Computed values

CaScIrO₆ in P-31c, no. 163, at 300 K by DFT-r2SCAN → lattice thermal conductivity along the a axis within a single 100 nm grain 3.6 W/(m·K), lattice thermal conductivity κ_L of an individual 100 nm crystallite along the b axis 3.6 W/(m·K), c-axis κ_ph within one 100 nm crystallite 2.2 W/(m·K)
Ti₄GaSi₇ in I-4m2, no. 119 by DFT-r2SCAN → 400–700 nm absorption cross section per volume of a sphere in water in the small-particle limit 9.4 μm²/μm³, 700–1350 nm absorption cross section per volume of a sphere in water in the small-particle limit 3.8 μm²/μm³
AlTi2V2N3 in P63/mmc by DFT-r2SCAN → n(Al 3p) per atom summed over filled states 2.3, occupied Al 3p band centre relative to E_F -3.54 eV, n(Ti 3d) per atom summed over filled states 2.5, occupied Ti 3d band centre relative to E_F -4.37 eV, n(V 3d) per atom summed over filled states 3.8, occupied V 3d band centre relative to E_F -2.51 eV
MnFeSi₂As₂ in C2/m, no. 12 by DFT-r2SCAN → K_0 82 GPa
Ti₃Ir₂PdZnIn₂ in Amm2, no. 38 by DFT (LDA) (remark: doubtful: it includes the strain energy of another functional's geometry) → E_f -0.54 eV atom⁻¹
LaPd₂Zn₂ in I4/mmm, no. 139 by DFT-r2SCAN → n(La 5d) per atom summed over filled states 2.2, occupied La 5d band centre relative to E_F -2.44 eV, n(La 4f) per atom summed over filled states 0.2, occupied La 4f band centre relative to E_F -2.10 eV, n(Pd 4d) per atom summed over filled states 9.4, occupied Pd 4d band centre relative to E_F -3.32 eV
ordered Bi₂Te₁.₅Se₁.₅ in R3m, no. 160, n-type conduction by r2SCAN+SOC (remark: The undoped crystal's own electrons and holes change the coefficient by 10 μV/K or more up to 10¹⁹ per cm³ at 300 K, up to 10¹⁹ at 600 K and up to 10²⁰ at 900 K, and the second set's often at heavier doping and lower temperature too. Those values, of which some even have their sign reversed, hang on the gap, and on giving electrons and holes the same relaxation time. r2SCAN usually makes a gap too narrow. HSE06 gives these bands a gap of 0.17 eV) → Seebeck coefficient (1e+20 cm⁻³ doping, 600 K) -100 uV/K
ZrBi in P4/nmm by r2SCAN+rVV10 → Bi quadrupolar coupling constant C_Q (absolute value) 0.616 MHz, frequency of the uppermost Bi NQR line 0.103 MHz
(11-20) BaSrNCl surface in R3m, no. 160, 3.9 Å film by HSE12s → E_vac − E_VBM 2.95 eV
ThBi₂ in P4/nmm, no. 129 by r2SCAN+rVV10 → V_zz at the Th nucleus 6.04 ×10²¹ V/m², Th quadrupolar asymmetry parameter η_Q 0.00, Th quadrupolar coupling constant C_Q (absolute value) 455 MHz, frequency of the uppermost Th NQR line 136 MHz
Sr₂Pt₉Al₁₆ in Immm, no. 71 by DFT-r2SCAN → n(Pt 5d) per atom summed over filled states 9.1, occupied Pt 5d band centre relative to E_F -4.34 eV, n(Al 3p) per atom summed over filled states 2.2, occupied Al 3p band centre relative to E_F -4.01 eV
Bi4GeTe6S in P-3m1, electrons by r2SCAN+SOC (remark: The undoped crystal's own electrons and holes change the coefficient by 10 μV/K or more up to 10¹⁹ per cm³ at 300 K, up to 10¹⁹ at 600 K and up to 10²⁰ at 900 K, and the second set's often at heavier doping and lower temperature too. Those values hang on the gap, and on giving electrons and holes the same relaxation time. r2SCAN can close a real gap. HSE06 gives these bands a gap of 0.06 eV) → Seebeck coefficient (1e+20 cm⁻³ doping, 900 K) -114 uV/K
VSb2 in Fddd by DFT-r2SCAN → (ρλ)_max (worst transport axis) 194 ×10⁻¹⁶ Ω m²
CrPTe in P2₁3, no. 198 by r2SCAN and PBEsol+U → ω_LO,max 333 1/cm
CsSc₁₆Hf₆Te₃₆ in P2/m, no. 10 by r2SCAN+rVV10 → shear modulus G 13 GPa, Young modulus 33 GPa
pyrochlore Dy₂Ti₂O₇ by DFT-r2SCAN → frequency of the most intense IR-active phonon 164 1/cm, band strength A of the most intense IR absorption 4631 km/mol, sum of IR intensities 18943 km/mol, ω_LO,max 723 1/cm
diamond cubic Si in Fd-3m, Bi on Si's site next to P on Si's site by DFT-r2SCAN → transition level ε(2+/1+) measured from the VBM 0.28 eV, transition level ε(1+/0) measured from the VBM 0.45 eV
Mg₈PtAu₂ in C2/m, no. 12 by DFT-r2SCAN → unscreened Drude plasma energy 6.17 eV, lowest bare plasma energy over all polarisations 5.41 eV, lowest volume plasmon energy E_p 10.27 eV, localized surface plasmon resonance quality factor −ε_1/ε_2 at 633 nm 0.69, solar absorptivity of the opaque material 23 %, T_lum (film thickness 10 nm) 23 %
alpha-ZnAl₂S₄, n-type conduction by HSE06+SOC → maximum power factor divided by relaxation time at room temperature 8.1 ×10¹⁰ W/(m K² s), maximum power factor divided by relaxation time at 600 K 24 ×10¹⁰ W/(m K² s), maximum power factor divided by relaxation time at 900 K 49 ×10¹⁰ W/(m K² s)
C2H5Cl3O in Pca21 by r2SCAN+rVV10 → C11 11.1 GPa, C12 8.4 GPa, C13 7.8 GPa, C22 12.8 GPa, C23 5.0 GPa, C33 12.7 GPa
RbLi2PuCl6 in R-3 by r2SCAN+U → n(Rb 4p) per atom summed over filled states 6.0, centroid of the occupied Rb 4p PDOS (E_VBM = 0) -10.21 eV, n(Pu 6d) per atom summed over filled states 1.8, n(Pu 5f) per atom summed over filled states 5.2, centroid of the occupied Pu 5f PDOS (E_VBM = 0) -0.56 eV, n(Cl 3p) per atom summed over filled states 5.6
wolframite-type MgMoO₄ in P2/c, no. 13, -1.2% biaxial strain in the (001) plane by DFT-r2SCAN → ε(0) 14.6; vs observed: unstrained MgMoO4 (C2/m): static permittivity = 7 (polycrystal, microwave measurement)
MnAlCrO₄ in Imma, no. 74 by r2SCAN+U → effective density of states at the valence band edge at room temperature 3.7e+19 cm⁻³, energy separation to the next valence band of the same spin 0.02 eV, energy spacing ΔE between the α- and β-spin valence-band tops 0.56 eV
anti-Ruddlesden–Popper Ca₄Bi₂O, gap: G0W0, wavelength: 365, period: 100, width: 30, height: 150 by Meep, on r2SCAN+rVV10 with the gap of G0W0 from r2SCAN → wire-grid PER at 365 nm 19.9 dB, wire-grid transmission for the passed polarisation at 365 nm 70 %
Ga₃SiCN₃ in P3m1, no. 156 by r2SCAN+rVV10 → magnetic moment per atom 0.00 μB/atom
Sr₆Al₇O₁₆F in I-42d, no. 122 by DFT-r2SCAN → n(Al 3p) per atom summed over filled states 0.7, centroid of the occupied Al 3p PDOS (E_VBM = 0) -2.65 eV, n(O 2p) per atom summed over filled states 5.3, centroid of the occupied O 2p PDOS (E_VBM = 0) -1.63 eV, n(F 2p) per atom summed over filled states 5.8, centroid of the occupied F 2p PDOS (E_VBM = 0) -1.53 eV
EuMn(CO₃)₂ in R-3, no. 148 by r2SCAN+U → electron effective mass m* 1.70 m₀
TiNb₃Al₄ in Pmn2₁, no. 31 by DFT-r2SCAN → n(Ti 3d) per atom summed over filled states 2.8, occupied Ti 3d band centre relative to E_F -1.62 eV, n(Nb 4d) per atom summed over filled states 4.4, occupied Nb 4d band centre relative to E_F -1.88 eV, n(Al 3p) per atom summed over filled states 2.2, occupied Al 3p band centre relative to E_F -3.18 eV
Ra₅HO₄ in C2/m, no. 12 by DFT-r2SCAN → n(O 2p) per atom summed over filled states 5.3, occupied O 2p band centre relative to E_F -4.00 eV, n(H 1s) per atom summed over filled states 1.6, occupied H 1s band centre relative to E_F -4.79 eV
Ca₂MgAs₂ in Cmc2₁, no. 36, carbon substitutional on arsenic, site 4a at 0 0.18 0.75, in the growth that favours it most by r2SCAN+rVV10 with HSE06 band edges (remark: further charges may be stable) → formation energy (charge 0, Fermi level at VBM) 2.14 eV, formation energy (charge -1, Fermi level at VBM) 2.67 eV
Mg₅NiCu₄ in P4/mmm, no. 123 by DFT-r2SCAN (remark: metallic, and in good metals electrons carry most of the heat) → Pugh's ductility index (B/G) 2.01, speed of sound (longitudinal) 5.24 km/s, v_t 2.87 km/s, Debye velocity 3.20 km/s, Debye temperature 387 K, minimum lattice thermal conductivity 1.0 W/(m·K)
Ba₅Y₈Mn₄O₂₁ in I4/m, no. 87 by r2SCAN+U (remark: without LO-TO splitting) → top zone-centre optical mode 603 1/cm